{"compound": "Ca3LaRhO6", "space_group": "R-3c", "method": "r2SCAN", "remark": "without LO-TO splitting", "top zone-centre optical mode [cm-1]": 573}
{"compound": "rhombohedral PtTe", "space_group": "#166", "system": "+1.2% strain applied along the [1-100] axis", "method": "r2SCAN+D3(BJ)", "remark": "without LO-TO splitting", "top zone-centre optical mode [cm-1]": 179, "expt.": "PtTe (R-3m): highest zone-centre phonon 185.1 cm⁻¹ (film, Raman)"}